| Element | Ionization energy (kJ/mol) |
|---|---|
| iodine | 1008 |
| xenon | 1170 |
| cesium | 376 |
| barium | 503 |